Simulation summary

According to r²SCAN+rVV10, the rhodium iridium chloride RhIrCl$_6$ (C2, monoclinic) has an energy above the convex hull of 0.0 meV atom⁻¹, a cohesive energy of the solid of 3.52 eV/atom, a calculated density of 4.80 g/cm³ and an E$_{form}$ (SOC) of -0.861 eV/atom.
According to r²SCAN+U, MoO3 (Pna21) has a net spin moment of 0.00 μB per atom.
According to DFT (r2SCAN), the hafnium tantalum nitride Hf$_3$TaN$_4$ (Pmm2, orthorhombic) (+2.25% [100] uniaxial strain) has a unit-cell edge length a of 3.163 Å, a b of 5.431 Å, a c-axis length of 5.339 Å, a calculated density of 13.98 g/cm³, an average nearest-neighbor distance of 2.227 Å and a minimum first-shell coordination distance d$_{min}$ of Hf of 2.233 Å.
At the DFT (r2SCAN) level, LaPtGa$_2$Al$_4$ intermetallic (P4/mmm, tetragonal) shows a ħω_p of 4.16 eV, a v$_F$,rms of 8.09 ×10⁵ m/s, a bulk resistivity × electron mean free path of 24.4 ×10⁻¹⁶ Ω m², a minimum plasma energy ħω_p of 3.53 eV, a largest principal plasma frequency of 4.45 eV and a resistivity–mean free path product along the best axis of 22.4 ×10⁻¹⁶ Ω m².
At the r²SCAN+rVV10 level, K4OI2 (I4/mmm) shows an electric field gradient V$_{zz}$ at O of 0.41 ×10²¹ V/m², an asymmetry parameter of the electric field gradient at O of 0.00, an absolute value of eQV_zz/h at the oxygen nucleus of 0.256 MHz, a max. NQR freq. (O) of 0.077 MHz, an electric field gradient V$_{zz}$ at I of -1.94 ×10²¹ V/m² and an asymmetry parameter of the electric field gradient at I of 0.00.
According to DFT (r2SCAN), the (110) face of nickel boride Ni$_4$B$_3$ (C2/c, monoclinic) (outermost layer Ni, subsurface NiB) has an outward displacement of the outermost Ni atoms relative to the slab centre of -0.13 Å.
According to r²SCAN+rVV10, P21/m Nb2Se3(10-1) on Fm-3m Al(110) has an interface separation energy of 0.852 J m-2, a shortest nearest-neighbour distance across the interface of 2.50 Å and a Φ(Nb$_2$Se$_3$) − Φ(Al) of 0.622 eV.
At the hybrid DFT (HSE06) level, γ′-Ni3Al (Pm-3m) (-2% biaxial strain in the (001) plane) shows a net spin moment of 0.30 μB per atom. Measurements on unstrained Ni3Al (Pm-3m) find a saturation moment per atom of 0.0563 μB (magnetization measurement).
According to hybrid DFT (HSE06), the (10$\bar{1}$2) face of O6 Rh1 Sr1 Te1 (P$\bar{3}$1c, trigonal) (outermost layer 4 O, subsurface RhTe, from the bulk band edges) has a valence band maximum below the vacuum level of 6.34 eV.
At the r²SCAN+rVV10 level, Sr2InBiAs (P21/m) shows an electric field gradient V$_{zz}$ at In of 7.01 ×10²¹ V/m², an asymmetry parameter of the electric field gradient at In of 0.99, an absolute value of eQV_zz/h at the indium nucleus of 131 MHz, a max. NQR freq. (In) of 20.0 MHz, an electric field gradient V$_{zz}$ at Bi of -80.9 ×10²¹ V/m² and an asymmetry parameter of the electric field gradient at Bi of 0.62.
According to DFT (r2SCAN), the (100) face of zirconium titanium nitride ZrTiN$_2$ (P4/mmm, tetragonal) (outermost layer half a layer of ZrN, subsurface TiN) has a half the trace of the surface stress tensor (tensile positive) of 1.8 N/m.
At the hybrid DFT (HSE06) level, the francium niobium chloride FrNbCl$_6$ (C2/c, monoclinic) shows a theoretical lowest direct bandgap of 3.43 eV, a bandgap calculated with spin–orbit coupling (SOC) of 3.38 eV and a theoretical minimum direct band gap with spin-orbit coupling of 3.41 eV.
According to HSE06 + SOC, holes in soddyite (U$_2$SiO$_8$·2H$_2$O) has a S at carrier concentration 1e+18 cm⁻³ and T = 900 K of 717 μV/K, a S at carrier concentration 1e+19 cm⁻³ and T = 900 K of 519 μV/K, a S at carrier concentration 1e+20 cm⁻³ and T = 900 K of 322 μV/K and a S at carrier concentration 1e+21 cm⁻³ and T = 900 K of 128 μV/K.
According to DFT (r2SCAN), zircon-type HfSiO$_4$ has a proportion of the positive part of the thermal expansion coefficient α at room temperature cancelled by phonons with Grüneisen parameter γ < 0, from the r2SCAN functional of 14 %, a mean linear thermal expansion coefficient at room temperature within the full quasi-harmonic approximation (r2SCAN) of 2.9 ppm/°C, a r2SCAN linear thermal expansion coefficient (LTEC) along the direction of maximum expansion at room temperature of 4.3 ppm/°C, a r²SCAN coefficient of thermal expansion along the direction of lowest expansion at room temperature of 2.1 ppm/°C and a thermal expansion coefficient along the axis of lowest expansion at room temperature calculated with r2SCAN of 2.1 ppm/°C. Experimentally, it has a linear thermal expansion coefficient of 3.6 10⁻⁶/K (298 to 1573 K, XRD).
At the MACE-MPA-0 (machine-learned potential) level, Li4 S1 Se3 (P3m1, trigonal) (remark: without LO-TO splitting) shows an ω$_{max}$(Γ) of 312 1/cm.
According to r²SCAN+rVV10, a Mo(100)/Y$_6$WO$_{12}$(01$\bar{1}$2) stack has a shortest nearest-neighbour distance across the interface of 1.92 Å and an interface dipole of 0.434 eV.